First-principles data

* Mn₅VO₈ (C2/m, #12): r2SCAN+U effective mass of holes along c* 2.4 m0, mh* (∥ b) 3.5 m0, effective mass of holes in the a direction 10 m0
* Sc₄InN₂S (P6̄m2, #187): r²SCAN average Bader volume per Sc atom 10.4 Å³, average Bader volume per In atom 32.1 Å³, average Bader volume per N atom 15.3 Å³, average Bader volume per S atom 22.0 Å³
* CsRbIn2Cl4 (P2/m): r2SCAN+rVV10 E_hull 126 meV atom⁻¹, cohesive energy per atom 3.11 eV atom⁻¹, mass density 3.50 g/cm³
* A15 Mo₃Sn: SOGGA near-Fermi-level density of states (DOS, window half-width ≈ 0.2 eV) 0.540 states/eV per atom, isotropic shear modulus μ (Hill approximation) 117.3 GPa, modulus of elasticity (Hill average) 302.9 GPa, elastic constant C11 442.9 GPa, elastic constant C12 140.4 GPa, elastic constant C44 98.94 GPa
* AgAlTe₂ (P4̄m2, #115): mBEEF hole conductivity effective mass (directional harmonic mean) 0.300 m0
* Sc3Ni2Ir (P-3m1), 193Ir Mössbauer spectrum: r²SCAN Ir Mössbauer isomer shift with respect to iridium metal 2.22 mm/s
* MoCo₂Rh (Amm2, #38): r²SCAN formation energy per atom 0.0 eV atom⁻¹
* K₂USi₆O₁₅ (C2/c, #15): r2SCAN+U magnitude of the U spin magnetic moment with spin-orbit coupling 1.57 Bohr magnetons, total spin moment (SOC included) 1.89 μB per formula unit
* Bi₂O₂Se (I4/mmm, #139), mobile electrons: PBEsol on HSE06 bands + SOC (remark: The power factor isn't converged with the carriers' mesh of wavevectors) DOS effective mass including valley degeneracy at 300 K 0.22 m0, band-edge effective density of states at T = 300 K 0.25 ×10¹⁹ per cm³, modeled Seebeck coefficient at a carrier concentration of 1 × 10¹⁸ cm⁻³ and 300 K -260 uV/K, modeled maximum power factor at 300 K 4.3 μW/(cm K²), electronic contribution to the dielectric constant 11.1, energy of the highest-frequency phonon mode 62 meV
* AuSn2 (Pnnm): GGA-PBEsol cell parameter a 5.507 Å, b-axis length 6.969 Å, length of lattice vector c 3.873 Å, mass density 9.705 g/cm³, ⟨dNN⟩ 2.720 Å [experiment: AuSn2 (ε, orthorhombic, Pbca): density 10.07 g/cm³]
* CoPt₃Cu₂ (110) (Pmm2, #25), 6.5 Å slab: GGA-PBEsol γ_surf 1.9 J m-2
* rutile GeO2 (P42/mnm): GGA-PBEsol formation energy per atom -1.8 eV atom⁻¹ [experiment: formation enthalpy -580.1 kJ/mol (298.15 K)]
* Sc6As5S (C2/m): r²SCAN interband ε2 at 3 eV 11, interband ε2 at 5 eV 8.4
* BaAg2F8 (I-4): r²SCAN modulus of rigidity 8.6 GPa, Young's modulus (Y) 23.4 GPa, Poisson's ratio 0.36, mass density 4.90 g/cm³, B 27.4 GPa, universal elastic anisotropy (AU) 0.49
* β-Ca₃Al₂N₄, 300 K: r²SCAN single-grain lattice thermal conductivity κl (a axis, 100 nm grain) 3.7 W m-1 K-1, intragrain lattice thermal conductivity along b for a grain size of 100 nm 4.0 W m-1 K-1, intragranular κ_lat along the c axis (grain size 100 nm) 4.3 W m-1 K-1
* Zr4AlC3 (P63/mmc): r²SCAN formation energy E_f of the most favorable swap defect between two different elements 3.12 eV
* CaBi₂InO₆ (R3, #146): HSE calculated direct band gap 1.35 eV, calculated band gap with SOC 0.71 eV
* Ti₂PtGa (P4/mmm, #123): r²SCAN electronic DOS at the Fermi energy 0.60 per eV per atom
* ZrCo3As2 (C2/m): r²SCAN magnetic moment per atom 0.1 μB per atom
* LaMg₅ (P6/mmm, #191): r²SCAN interband ε2 at 0.5 eV 76, interband ε2 at 0.75 eV 54, interband ε2 at 1 eV 39, interband ε2 at 1.25 eV 37, interband ε2 at 1.5 eV 34, interband ε2 at 2 eV 17
* GaB₂As₂Sb (I4̄m2, #119): PET-OMAD-S (machine-learned potential) formation energy per atom 0.1 eV atom⁻¹
* V₄MoIr₅ (110) (P4/mmm, #123), 7.7 Å slab: HSE (remark: doubtful: it includes the strain energy of another functional's geometry) γ_surf 3.4 J m-2
* K₂Zn₂Si₈O₁₉ (C2, #5): r²SCAN E_hull 0.0 meV atom⁻¹, cohesive energy per atom 5.88 eV atom⁻¹, mass density 2.94 g/cm³
* TiMoCo3Pt3 (P-4m2), -2.25% biaxial strain in the (001) plane: PET-OMat-S (machine-learned potential) E(ε) − E(0) 13.54 meV atom⁻¹, mean in-plane stress (negative in compression) -7.240 GPa